Calculations on monoclinic Pb2HgO2BrCl (space group Cm, #8) with r²SCAN yield a hole effective mass at 5° from the normal to the bc plane of 1.0 m_0, an effective mass of holes at 5° to the c-axis of 1.1 m_0 and a hole mass along the b-axis of 1.3 m_0. Calculations on tetragonal intermetallic Zr4RhBi2 (space group I4/mcm, #140) with r²SCAN yield an elastic stiffness constant C11 of 144 GPa, an elastic stiffness constant C12 of 53.6 GPa, an elastic stiffness constant C13 of 49.5 GPa, an elastic stiffness constant C33 of 190 GPa, an elastic stiffness constant C44 of 42.1 GPa and an elastic stiffness constant C66 of 58.5 GPa. With r²SCAN, we obtain for orthorhombic intermetallic ScCu3 (space group Pmmn, #59) a formation energy per atom of -0.19 eV/atom. Calculations on a neutral Ga vacancy in RhCoZnGa (space group F-43m) (32-atom cell) with r²SCAN (remark: doubtful) yield a D(E) averaged from about 0.4 eV below to about 0.4 eV above E_F of 0.713 states/eV per atom. With rev-vdW-DF2, we obtain for tetragonal Bi2OSe2 (space group P4/nmm, #129) an interlayer slip barrier per unit area of 14.65 meV/Å^2 and an interlayer slip barrier (harder-to-shear interface if there are two) of 14.65 meV/Å^2. With OFR2, we obtain for trigonal intermetallic YScPt (space group P31m, #157) a D(E) averaged from about 0.4 eV below to about 0.4 eV above E_F of 0.983 states/eV per atom. Measurements on CaAl2O4 (P21/c) find a volume of 12.76 Å³/atom (diffraction). Calculations on monoclinic calcium monoaluminate (CaAl2O4) (space group P2_1/c, #14) with HSEsol yield a mean atomic volume of 12.2 Å3/atom. With r²SCAN, we obtain for orthorhombic intermetallic YFeNi (space group Imma, #74) a zz component of the Y electric-field-gradient tensor in its principal axis system of 2.69 ×10²¹ V/m², an EFG asymmetry parameter η at the Y site of 0.95, a zz component of the Fe electric-field-gradient tensor in its principal axis system of -4.11 ×10²¹ V/m², an EFG asymmetry parameter η at the Fe site of 0.11, a zz component of the Ni electric-field-gradient tensor in its principal axis system of -1.36 ×10²¹ V/m² and an EFG asymmetry parameter η at the Ni site of 0.92. With r2SCAN+rVV10, we obtain for triclinic C12H12BN8O4PbRe (space group P-1, #2) a Pb 6s orbital occupancy per atom of 1.9, a barycentre of the filled part of the Pb 6s band referenced to the valence band edge E_v of -5.32 eV, a Pb 6p orbital occupancy per atom of 1.1, a barycentre of the filled part of the Pb 6p band referenced to the valence band edge E_v of -2.92 eV, a Re 5d orbital occupancy per atom of 3.9 and a barycentre of the filled part of the Re 5d band referenced to the valence band edge E_v of -5.12 eV. Calculations on amorphous Ta37Hf36Sc27 oxide with r2SCAN+rVV10 (remark: a learned potential made the glass; this method failed its lab check; its conductivities tend to be low) yield a 100 K thermal conductivity by the Allen-Feldman (AF) method of 0.371 W/(m K), a 150 K thermal conductivity by the Allen-Feldman (AF) method of 0.520 W/(m K), a 200 K thermal conductivity by the Allen-Feldman (AF) method of 0.634 W/(m K), a 250 K thermal conductivity by the Allen-Feldman (AF) method of 0.718 W/(m K), a 400 K thermal conductivity by the Allen-Feldman (AF) method of 0.858 W/(m K) and a 500 K thermal conductivity by the Allen-Feldman (AF) method of 0.902 W/(m K). Calculations on monoclinic Ag2HgSnTe3S (space group Cm, #8) with r2SCAN + spin-orbit coupling (remark: The undoped crystal's own electrons and holes change the coefficient by 10 μV/K or more up to 10¹⁸ per cm³ at 300 K, up to 10¹⁹ at 600 K and up to 10²⁰ at 900 K, and the second set's often at heavier doping and lower temperature too. Those values, of which some even have their sign reversed, hang on the gap, and on giving electrons and holes the same relaxation time. r2SCAN usually makes a gap too narrow. HSE06 gives these bands a gap of 0.43 eV) yield an undoped Seebeck coefficient at 300 K of -141 uV/K, an undoped Seebeck coefficient at 600 K of -117 uV/K and an undoped Seebeck coefficient at 900 K of -102 uV/K. Calculations on Sb substituting for Co in CoIrF6 (space group R-3) (1 in 4) with r²SCAN yield a spin polarization ratio near the Fermi energy of -77.29 %, a net spin magnetic moment per cell of 12 μB and a maximum local spin moment of 2.815 μB.